1. TaN (space group P-62m, hexagonal), holes: HSE06 + spin-orbit coupling maximum PF/τ at room temperature 0.0013 ×10¹⁰ W/(m K² s), maximum PF/τ at 600 K 0.00073 ×10¹⁰ W/(m K² s), maximum PF/τ at 900 K 0.00078 ×10¹⁰ W/(m K² s)
2. La3In/Ge (111): r²SCAN with HSE06 band edges (remark: this method failed its lab check) electron injection barrier 0.22 eV, hole injection barrier 0.43 eV
3. Sb2SSe2 (space group R-3m, rhombohedral): rev-vdW-DF2 theoretical band gap E_g 0.00 eV; vs experiment: Sb2SSe2 (alloy, Pnma): band gap = 1.25 eV (nanostructure, optical absorption)
4. TiMn2Pt9 (space group P4/mmm, tetragonal): r2SCAN meta-GGA cell volume per atom 15.0 Å³/atom
5. Cs5S2I (space group I4/mcm, tetragonal): r²SCAN+rVV10 enthalpy of formation -1.38 eV atom⁻¹
6. AgZnInSe3 (space group I-42d, tetragonal): HSE06 hybrid DFT cell volume per atom 26.4 Å³/atom
7. Rb2GeBr4 (space group I4/mmm, tetragonal), fixed Cs2GeBr4 cell: DFT (PBEsol) ⟨d_NN⟩ 2.998 Å, average distance from the Rb site to its 9 nearest neighbors 3.762 Å
8. interface of BaxSr1−xZrO3 (x = 0.5) with SrHfO3, strained to SrHfO3 (001): a dielectric-dependent hybrid + spin-orbit coupling (remark: this method failed a lab check: barrier for electrons) conduction band offset ΔE_c (positive if lower in Ba0.5Sr0.5ZrO3) 0.807 eV
9. Na3CeZr2Te6 (space group C2/m): r²SCAN+rVV10 abs(m_spin) on Ce (SOC) 1.08 μB, abs(m_spin) on Zr (SOC) 0.54 μB, total spin mag. moment incl. SO coupling 2.93 μB per formula unit
10. ScCo2NiC (space group P4/mmm, tetragonal): r2SCAN meta-GGA net magnetization 0.62 Bohr magnetons per atom
11. CdInSbSe (space group R3m, rhombohedral): r²SCAN+rVV10 in-plane (ab) electron effective mass 0.042 m₀, electron effective mass along c 0.076 m₀
12. K2Bi2SnS6 (space group C2/m, monoclinic): r²SCAN+rVV10 E_hull 14 meV per atom, cohesive energy of the solid 3.44 eV atom⁻¹, crystal density 4.39 g/cm^3, formation energy per atom including spin-orbit coupling -0.755 eV atom⁻¹
13. Al2S3 (space group R-3c, rhombohedral): a thermal average over PBEsol's bands (fitted to HSE06's) m*_cond (electrons, HSE06 bands) 0.475 m₀
14. Pr2SmN3 (space group P-3m1, trigonal): r²SCAN shifted to the HSE06 gap refractive index extrapolated to infinite wavelength 3.79, electronic contribution to the dielectric constant 14.3, 589 nm refractive index 2.68, optical anisotropy Δn in the long-wavelength limit 0.022, birefringence at 589 nm 0.007, threshold energy for direct absorption of 1 per micrometer 0.69 eV
15. CdSbSe2Cl (space group C2/m, monoclinic): r²SCAN+rVV10 occupied Se 4p band center relative to the valence band maximum -2.48 eV, 3p orbital population per Cl atom (occupied states) 5.7, occupied Cl 3p band center relative to the valence band maximum -2.55 eV
16. LaPd2Sn (space group P63/mmc, hexagonal): r2SCAN meta-GGA cell volume per atom 22.2 Å³/atom